Calculated properties

At the r2SCAN level, PrPd2In [Fm-3m] shows an E$_f$ of -0.75 eV atom⁻¹. According to PBEsol, 2H-AlN (+3% uniaxial strain along [11-20]) has an avg. transverse strain ε$_T$ of -0.804 %. At the r2SCAN level, CaPbF6 [Fm-3m] shows a cell volume per atom of 20.0 A^3/atom. At the PBE level, CaSc$_2$O$_4$ [#63] shows a cell volume per atom of 12.1 A^3/atom. Experiment gives CaSc2O4 (Pnma) a volume of 12.20 Å³/atom (diffraction).